Compound  Symmetry  System  Functional  Remark  Result  experiment
LuBi2O4Br  P4/mmm  at 600 K  r2SCAN meta-GGA  -  median v$_{g}$ (heat carriers, lowest-κ direction) 1.6 km s⁻¹; κ-weighted median phonon lifetime for transport along the least conductive direction 15 ps  -
ordered AlSb$_{0.125}$As$_{0.875}$  F$\bar{4}$3m  -  r²SCAN+rVV10  -  ΔH$_{f}$ -0.54 eV/atom  -
Sc3PuS4  R-3m  -  HSE06 hybrid DFT  -  theoretical VBM–CBM gap 0.00 eV  -
Y6Pt2C  P21/c  -  r2SCAN meta-GGA  -  C$_{44}$ 35.0 GPa; C$_{55}$ 21.9 GPa; C$_{66}$ 29.9 GPa; C$_{15}$ -4.0 GPa; C$_{25}$ -2.2 GPa; C$_{35}$ -5.7 GPa  -
Bi2In4S9  P-3c1  -  phonons at Γ and the response to a field (r²SCAN)  -  low-frequency dielectric constant used as input to AMSET 26.3; effective polar optical phonon energy ħω_po 33 meV  -
SmMg2H7  P41212  -  r2SCAN meta-GGA  -  ΔH$_{f}$ -0.40 eV/atom  -
Ti$_{2}$Fe$_{3}$IrSi$_{2}$  I$\bar{4}$2d  -  r2SCAN meta-GGA  -  net magnetization 0.00 μ_B/atom  -
AlVO$_{3}$  R$\bar{3}$  -  r2SCAN meta-GGA  -  volume 9.3 Å^3/atom  -
BaIBr  Pnma  -  r²SCAN+rVV10  -  energy separation between the two highest valence bands 0.07 eV  -
K$_{2}$VSe$_{2}$S  P$\bar{1}$  -  r²SCAN+rVV10  -  theoretical VBM–CBM gap 0.88 eV  -
Fe$_{6}$ScAlN  P4/mmm  periodic 2/2 multilayer  MACE-MPA-0 (machine-learned potential)  -  K$_{0}$ 157 GPa  -
Rh3Ir4  I4/mmm  -  r2SCAN meta-GGA  -  Rh 4d partial density of states at the Fermi level per eV per Rh atom 0.99; Ir 5d partial density of states at the Fermi level per eV per Ir atom 0.79  -
InBi  P4/nmm  -  r²SCAN+rVV10  -  mean Bader charge on indium atoms 0.25 e; mean Bader charge on bismuth atoms -0.25 e  -
SrPdPt$_{2}$O$_{6}$  Cmmm  (100) biaxial strain, ε = +4.5%  DFT (PBEsol)  -  lowest Γ-point phonon frequency excluding acoustic modes (imaginary reported as negative) 103.7 cm-1  -
antiperovskite K$_{3}$AuO  -  (210)-oriented surface, top layer a half layer of KAu, then K$_{2}$O, from the bulk band edges  HSE06 hybrid DFT  -  E$_{vac}$ − E$_{CBM}$ 1.69 eV  -
YMnPdSi$_{2}$  -  (100) thin film, thickness ≈ 8 Å  PBEsol+DMFT  -  long-time d-shell moment in the paramagnet (maximum over sites) 3.204 μ_B; max. instantaneous d moment 3.406 μ_B  -
Pnma SrNbO3(010) on Fm-3m MgO(100)  -  -  r²SCAN+rVV10  -  shortest distance across the interface 2.16 Å; dipole-induced potential shift at the interface 0.0526 eV  -
C$_{3}$H$_{10}$CaCl$_{2}$N$_{2}$O$_{4}$  P$\bar{1}$  -  r²SCAN+rVV10  -  valence-band hole effective mass at an angle of 10° to c 5.2 mₑ; hole eff. mass (4° from [1$\bar{1}$0]) 8.9 mₑ; hole eff. mass (25° from [110]) 29 mₑ  -
CuFeTeO$_{6}$  P4$_{2}$nm  -  r2SCAN meta-GGA  -  mean Cu spin moment together with the spin it induces in its surroundings 1.6 μ_B; mean Fe spin moment together with the spin it induces in its surroundings 4.6 μ_B  -
CaNi$_{2}$O$_{4}$  P2/c  Ca–Ni antisite pair, charge: 0  r²SCAN+U  ends as another defect, in which an exchanged atom lies far from the site that it was given  formation energy of a pair of neighbouring anti-site defects 2.36 eV  -
Rb$_{3}$Hg$_{4}$F$_{12}$  Im$\bar{3}$  -  r2SCAN meta-GGA  -  shortest Hg–F bond length 2.25 Å; shortest Rb–F bond length 3.00 Å  -
Sr6Sc2Al4O15  C2  Sr vacancy, site 4c at 0.16 0.55 0.97  r²SCAN with HSE06 band edges  -  zero-phonon line energy E$_{ZPL}$ for capture of an electron by the defect with charge 0 4.47 eV; E$_{rel}$ (e⁻ capture at q = 0) 4.16 eV; mean phonon energy of the q → q − 1 electron-capture transition with q = 0 71 meV; S (Huang–Rhys, lower bound) for e⁻ capture at q = 0 58.4; classical nonradiative multiphonon (NMP) barrier for electron capture in charge state 0 0.01 eV  -
LiPS  P21/m  -  r2SCAN meta-GGA  -  cell length b 3.654 Å; cell length c 6.798 Å; density ρ 2.050 g/cm3; average nearest-neighbor distance 2.202 Å; interaxial angle β in the conventional cell 95.56 degrees  -
amorphous Sb14Te86  -  -  r²SCAN+rVV10  a learned potential made the glass  density ρ 5.83 g/cm3  -
pyrochlore Dy$_{2}$Ti$_{2}$O$_{7}$  -  -  r2SCAN meta-GGA  -  high-frequency relative permittivity 5.42; index of refraction (n) 2.33; double refraction 0.000; below-gap reflectance 0.159; electronic polarizability 18.2 Å³ per formula unit  electronic permittivity 5 (parameter of oscillator fit to infrared reflectivity)
C$_{2}$Br$_{4}$S$_{2}$  P2$_{1}$/c  lattice fixed to that of C$_{2}$Cl$_{4}$S$_{2}$  PET-MAD-S 1.6+D3(BJ) (machine-learned potential)  -  lowest Γ-point phonon frequency excluding acoustic modes (imaginary reported as negative) 14.28 cm-1  -
beta-Mg$_{2}$P$_{2}$O$_{7}$  C2/m  C at the O position (C$_\text{O}$), 2c position, (x, y, z) = (0, 0, 0.5), growth chemical potentials minimizing the defect's E$_{form}$  r²SCAN with HSE06 band edges  -  formation energy E$_{f}$ of the defect with charge +1 for a Fermi level at the top of the valence band 1.92 eV; formation energy E$_{f}$ of the defect with charge 0 for a Fermi level at the top of the valence band 4.47 eV; formation energy E$_{f}$ of the defect with charge -1 for a Fermi level at the top of the valence band 7.32 eV; formation energy E$_{f}$ of the defect with charge -2 for a Fermi level at the top of the valence band 11.79 eV  -
V(CO$_{3}$)$_{2}$  C2/c  -  r²SCAN+U  -  net magnetization 0.11 μ_B/atom  -
Ba6Ge2O  P21/c  -  r2SCAN meta-GGA  -  number of electrons outside the atoms per formula unit 0.54  -
Cu2Ni2AsP  P4mm  -  r2SCAN meta-GGA  -  volume 12.7 Å^3/atom  -
Mg$_{6}$GaO$_{8}$  Fm$\bar{3}$m  -  r2SCAN meta-GGA  -  largest site-resolved magnetic moment 0.16 μ_B; magnetisation μ$_{0M}$ 0.08 T; absolute value of the spin polarization at E$_{F}$ 100 %  -
B1 LaAs  -  (111)-oriented surface, top layer a half layer of As, then La  r²SCAN+rVV10  -  azimuthally averaged tensile surface stress -0.7 N/m  -